Simulation summary

Cd2 S5 Se2 Zn5 (R3m) was studied in PET-OMat-S (machine-learned potential), where its formation energy equals -0.72 eV per atom.

Within r2SCAN, Be1 Ge1 N2 (Pna2<sub>1</sub>) is found to have an energy above hull of 0.0 meV/atom, a cohesive energy of 5.08 eV/atom and a density of 4.96 g/cm³.

Within r2SCAN, the Ti–Zr antisite pair in Ba2 O6 Ti1 Zr1 (Fm-3m) (charge: 0) is found to have an energy to exchange two nearby atoms of 0.25 eV.

Within mBEEF, wurtzite-derived Mg<sub>2</sub>PN<sub>3</sub> ((100)-plane biaxial strain: +2.4%, cell clamped out of plane) is found to have an electron effective mass of 0.38 electron masses.

Within optB86b-vdW, a neutral Sb<sub>Ca</sub> center in Ca1 Sb1 Sc1 (I4/mmm) (cell size N<sub>atoms</sub> = 30) is found to have a density of states within about 0.4 eV of the Fermi level of 0.886 states/eV per atom.

C14 FeBe<sub>2</sub> was studied in r2SCAN, where its largest atomic moment equals 2.39 μB, its magnetisation equals 0.96 T, its size of the spin polarisation at Fermi level equals 2 % and its lead of parallel spins over the best other order equals 122 meV per magnetic atom. In the lab, it shows a saturation moment per atom of 0.6467 μB (5 K, magnetization).

Within r2SCAN, MnFe14Ge (Cmmm) is found to have a volume of 11.9 Å³ per atom.

Zr4Ir3Pt (Pm) was studied in r2SCAN, where its colour CIELAB (L*) equals 76, its colour CIELAB (a*) equals 0.00, its colour CIELAB (b*) equals -2 and its colour CIELAB (C*) equals 2.

Ag1 Br6 Rb1 (P-1) was studied in r²SCAN+rVV10 shifted to the HSE06 gap, where its computed onset above band gap equals 0.10 eV, its onset of direct absorption at 10 per μm equals 2.62 eV, its direct absorption at 589 nm equals 0.44 per μm and its efficiency of an ideal solar cell 0.5 μm thick by direct absorption equals 18.1 %.

Within r2SCAN, Ag2 Cu1 Pd8 (C2/m) is found to have a magnetic moment of 0.12 μB per atom.

tetragonal LaVO4 (I41/amd) (+2% uniaxial strain along [100], other dimensions held) was studied in SOGGA, where its energy relative to the unstrained cell equals 3.061 meV/atom and its uniaxial stress, positive in tension equals 3.521 GPa.

Co1 Cu2 S3 (Pmmn) (uniaxial strain ∥ [001]: +1%) was studied in HSE06, where its computed band gap equals 0.00 eV.

Within r2SCAN, Pd9 Te1 Zr2 (P4/mmm) is found to have an electrons per atom (filled shells, Zr 4d) of 2.7, a band centre from the Fermi level (filled shells, Zr 4d) of -3.25 eV, an electrons per atom (filled shells, Pd 4d) of 9.3, a band centre from the Fermi level (filled shells, Pd 4d) of -3.04 eV, an electrons per atom (filled shells, Te 5s) of 1.8 and a band centre from the Fermi level (filled shells, Te 5s) of -12.15 eV.

Within r²SCAN+rVV10, In1 Sc1 Se4 Zn1 (P2<sub>1</sub>/m) is found to have a formation energy of -1.18 eV per atom.

Al3 In2 N3 P2 (R3m) was studied in r2SCAN, where its density equals 4.308 g/cm³, its mean distance to the nearest neighbour equals 2.069 Å, its lattice constant a equals 3.518 Å, its lattice constant c equals 44.72 Å and its mean distance from the In site to its first shell of neighbours equals 2.160 Å.

ScNiSn (Pnma) was studied in r2SCAN, where its quadrupole coupling size (Ni) equals 6.42 MHz, its highest NQR line (Ni) equals 3.54 MHz, its field gradient Vzz (Sn) equals 11.8 ×10²¹ V/m² and its field gradient's asymmetry (Sn) equals 0.15.

LaPtGa2Si (I4mm) was studied in r2SCAN, where its plasma frequency equals 4.22 eV, its rms Fermi velocity equals 6.96 ×10⁵ m/s, its resistivity times mean free path equals 19.9 ×10⁻¹⁶ Ω m², its lowest plasma frequency equals 4.11 eV, its highest plasma frequency equals 4.45 eV and its resistivity times mean free path along best axis equals 17.9 ×10⁻¹⁶ Ω m².

Li2Si2O5 (Ccc2) was studied in r2SCAN (remark: signs depend on the cell's orientation), where its ions' part of the Pockels coefficient (r33) equals -0.69 pm/V, its ions' part of the Pockels coefficient (r13) equals 0.32 pm/V, its ions' part of the Pockels coefficient (r51) equals 0.29 pm/V, its ions' part of the Pockels coefficient (r42) equals 0.15 pm/V and its ions' part of the Pockels coefficient (r23) equals 0.14 pm/V.

A neutral Sb vacancy (site 1 of 3) in InGa4P2Sb3 (R3m) (30-atom cell) was studied in BLYP, where its density of states within about 0.4 eV of the Fermi level equals 0.214 states/eV per atom.

Rb3Pb2NpSe6 (C2/m) was studied in r²SCAN+rVV10, where its sizes of spin moments (with spin-orbit coupling, Np) equals 2.76 μB and its net spin moment (with spin-orbit coupling) equals 2.47 μB per formula unit.

H1 P1 Ra1 (R3m) was studied in r²SCAN+rVV10, where its rms displacement along one axis at 298 K (Ra) equals 0.117 Å, its rms displacement along one axis at 298 K (P) equals 0.125 Å and its rms displacement along one axis at 298 K (H) equals 0.204 Å.

Within r²SCAN+rVV10 with HSE06 band edges, R3c BiFeO3(11-20) on Fm-3m CeO2(110) is found to have a valence offset (film less substrate) of 0.807 eV and a conduction offset (film less substrate) of 0.710 eV.

Within r2SCAN, Rh9 Ta2 V1 (P4/mmm) is found to have a computed band gap of 0.00 eV.

a-Si-N (30 at.% N, balance Si, 2.607 g/cc) was studied in r²SCAN+rVV10 (remark: a learned potential made the glass; this method failed its lab check; its conductivities tend to be low), where its Allen-Feldman thermal conductivity (100 K) equals 0.439 W/(m K), its Allen-Feldman thermal conductivity (150 K) equals 0.626 W/(m K), its Allen-Feldman thermal conductivity (200 K) equals 0.745 W/(m K), its Allen-Feldman thermal conductivity (250 K) equals 0.821 W/(m K), its Allen-Feldman thermal conductivity (400 K) equals 0.931 W/(m K) and its Allen-Feldman thermal conductivity (500 K) equals 0.963 W/(m K).

YMg2Pt2 (I4/mmm) was studied in r2SCAN, where its interband ε2 (3 eV) equals 9.3 and its interband ε2 (5 eV) equals 5.6.

Within r²SCAN+rVV10, LaYO<sub>3</sub>(001) (Pnma) deposited on ErNiSb(110) (F-43m) is found to have a work of separation of 2.03 J/m², a shortest distance across of 2.09 Å and an interface dipole of -1.10 eV.

Within r2SCAN, Al4 Eu1 Pd1 Si2 (P4/mmm) is found to have a colour CIELAB (L*) of 77, a colour CIELAB (a*) of -1, a colour CIELAB (b*) of -1 and a colour CIELAB (C*) of 1.

Bi1 Pd2 Sr2 (C2/c) was studied in r²SCAN+rVV10, where its computed band gap with spin-orbit coupling equals 0.00 eV.

Ca1 Cd1 O2 (R-3m) was studied in TASK, where its computed excess of the least direct gap over the band gap in TASK equals 0.55 eV.

Within PBE0, SrMoO4 (P21/m) is found to have a computed band gap of 6.29 eV.

Ba3 Hf2 O9 Pb1 (P-3m1) was studied in r²SCAN+rVV10, where its volume equals 14.8 Å³ per atom.

La5 Rh3 (P-1) was studied in r2SCAN, where its formation energy equals -0.67 eV per atom.